Calculated properties

Task: estimate the DFT-HSE06 result for Na2NiCuAs2 in P-6m2.
Answer: formation energy -0.20 eV per atom

Task: estimate the DFT-r2SCAN result for ZrYN2 in R-3m.
Answer: formation energy -1.97 eV per atom

Task: estimate the DFT-r2SCAN result for In6CoSr in P4/mmm.
Answer: formation energy -0.20 eV per atom

Q: What does DFT-r2SCAN give for SnAlTi4C2 in P-6m2?
A: The formation energy is -0.79 eV per atom.

Q: What does SOGGA give for Al6AgCuTa4 in C2/m?
A: The formation energy is -0.18 eV per atom.

Task: estimate the DFT-r2SCAN result for Ba2CmF8 in C2/m.
Answer: formation energy -3.90 eV per atom

Task: estimate the vdW-DF2 result for Mo2Ge in P-3m1.
Answer: formation energy 0.31 eV per atom

Task: estimate the r2SCAN0 result for CdI2-type HfTe2.
Answer: formation energy -1.12 eV per atom

Task: estimate the r2SCAN+rVV10 result for RbLi2SbI6 in R-3.
Answer: formation energy -1.02 eV per atom

Q: What does DFT-r2SCAN give for AgIrBa4 in C2/c?
A: The formation energy is -0.20 eV per atom.

Task: estimate the TM result for beta-cristobalite SiO2 in I-42d.
Answer: formation energy -2.84 eV per atom
In the lab, SiO2 (phase not stated) shows a formation enthalpy of -911 kJ/mol (298 K, crystalline).

Q: What does optB88-vdW give for Ag2In2AuSb in R-3m (remark: doubtful: it includes the strain energy of another functional's geometry)?
A: The formation energy is 0.03 eV per atom.

Q: What does r2SCAN+rVV10 give for Cs3ICl2 in P-3m1?
A: The formation energy is -2.11 eV per atom.

Q: What does DFT-r2SCAN give for the random-alloy phase of GdNb0.25Ta0.75O4 in C2/c?
A: The formation energy is -3.48 eV per atom.

Q: What does DFT-r2SCAN give for Sc5O2 in C2/c?
A: The formation energy is -1.79 eV per atom.

Q: What does rev-vdW-DF2 give for Sn3ZrSSe7 in Cm?
A: The formation energy is -0.58 eV per atom.

Task: estimate the DFT-r2SCAN result for CoB2 in Pmmn.
Answer: formation energy -0.05 eV per atom

Task: estimate the WC result for PtGe4 in P3121 (remark: doubtful: it includes the strain energy of another functional's geometry).
Answer: formation energy -0.19 eV per atom

Q: What does r2SCAN+rVV10 give for Rb2TlNpSe4 in P2/m?
A: The formation energy is -1.25 eV per atom.

Q: What does DFT-r2SCAN give for Cu13Ni3 in Amm2?
A: The formation energy is 0.03 eV per atom.

Q: What does r2SCAN+rVV10 give for C7H5NO4 in P-1?
A: The formation energy is -0.29 eV per atom.

Task: estimate the DFT-r2SCAN result for CoFe3Ta2 in R-3m.
Answer: formation energy -0.08 eV per atom

Task: estimate the OFR2 result for TaCa2NO3 in Cmcm.
Answer: formation energy -2.65 eV per atom

Q: What does DFT (LDA) give for KAsS3 in Immm?
A: The formation energy is -0.62 eV per atom.

Task: estimate the r2SCAN+U result for FeMnSiO4 in Pnma.
Answer: formation energy -2.36 eV per atom

Task: estimate the DFT-r2SCAN result for AlCuNi6 in Fm-3m.
Answer: formation energy -0.16 eV per atom

Task: estimate the DFT-r2SCAN result for FeAgS2 in I-42d.
Answer: formation energy -0.44 eV per atom

Q: What does r2SCAN+U give for Ac3PuO7 in Cmcm?
A: The formation energy is -3.61 eV per atom.

Q: What does DFT-PBEsol give for Cu3CoTi4 in I4mm?
A: The formation energy is -0.15 eV per atom.

Task: estimate the DFT-PBEsol result for Fe2PtNi in R-3m.
Answer: formation energy 0.02 eV per atom

Q: What does DFT-r2SCAN give for half-Heusler NiYSb?
A: The formation energy is -0.99 eV per atom.

Task: estimate the vdW-DF2 result for L21 FeCo2Ge.
Answer: formation energy 0.01 eV per atom
As measured, FeCo2Ge (Fm-3m) has a formation enthalpy of -46.39 kJ/mol (powder, 298 K, high-temperature direct synthesis calorimetry).